Formula; Space group; System; Theory; ΔG_pbx (pH 7, 1.23 V) [eV/atom]; Mole fraction of constituent elements other than O and H leached or evolved as gas at 1.23 V, pH 7 [%]; PBR based on oxygen-containing solid products (pH 7, 1.23 V)
Mg3Hg2In; #51; pH: 7; a Pourbaix diagram (r2SCAN, with tabulated energies of ions and oxides); 4.14; 83; 0.5